DFT results

| Crystal | Space group | System | Method | Remark | Result | observed |
|---|---|---|---|---|---|---|
| NaNbB2O6 | P21 | - | r2SCAN | - | D_calc 3.07 g/cm^3; E_coh 6.34 eV atom⁻¹ | - |
| ThMn12-type YCo12 | - | - | r2SCAN | - | D_calc 8.42 g/cm^3; decomposition energy ΔEd (compound minus competing phases) 9 meV per atom; E_coh 4.72 eV atom⁻¹; density of states at the Fermi energy 0.79 per eV per atom | - |
| NaHf2AsS3 | P-1 | - | r2SCAN | - | total magnetic moment per atom 0.0 Bohr magnetons per atom | - |
| Mo2IrB2 | P4/mbm | - | the learned potential PET-MAD | - | energy of the lowest competing structure found in a search relative to this crystal -41 meV per atom | - |
| O3-LiCoO2 | - | - | PBE | - | softest optical mode frequency at q = 0 (negative if unstable) 232.5 cm^-1 | - |
| NaTaTeS | R3m | - | r2SCAN | - | D_calc 7.15 g/cm^3; decomposition energy ΔEd (compound minus competing phases) 93 meV per atom; E_coh 4.51 eV atom⁻¹ | - |
| HfZrN | P3m1 | - | PBEsol with the coupling to phonons | - | electronic specific heat coefficient γ 12.55 mJ/(mol K²) | - |
| NiSn2 | Fm-3m | - | r²SCAN+rVV10 | - | D_calc 8.27 g/cm^3; E_coh 4.11 eV atom⁻¹; density of states at the Fermi energy 0.36 per eV per atom | - |
| B2 MgAg | Pm-3m | biaxially strained by +2.4% in the (110) plane, cell otherwise fixed | PBEsol | - | DOS within ~0.2 eV of EF 0.287 states/eV per atom; Fermi-surface average of vF 12.62 10⁵ m/s; direction-averaged Drude plasma frequency 8.378 eV; direction-averaged resistivity scaling figure of merit (ρ0λ) 9.332 10⁻¹⁶ Ω m²; mean in-plane stress σ∥ (positive = tensile) 3.650 GPa | - |
| GdPtAl2 | Cmcm | - | r2SCAN | - | atomic volume 19 A^3/atom | - |
| β-Si3N4 | P63/m | started as P63/m | non-SCC DFTB (tight binding) | - | total-energy difference E − E_P31c -2.90 meV per atom | - |
| KInAt4 | I4_1/a | - | r2SCAN | - | D_calc 5.55 g/cm^3; decomposition energy ΔEd (compound minus competing phases) 28 meV per atom | - |
| ZnSb2O4 | P4_2/mbc | neutral Li interstitial, vs. pure elements, 28 atoms/cell | r²SCAN+D4 | doubtful: it includes the strain energy of another functional's geometry | E_f 0.2 eV | - |
| Zr3N3SCl | R-3m | - | r²SCAN+rVV10 | - | calculated energy band gap 1.2 eV | - |
| Ag2Te | C2/c | spin-unpolarized | HSE06 | - | heat of formation -0.1 eV atom⁻¹ | Ag2Te (P21/c): formation enthalpy = -0.129 eV per atom |
| Rb2Sn2O3 | R-3m | - | r²SCAN+rVV10 | - | calculated minimum direct band gap 1.23 eV | - |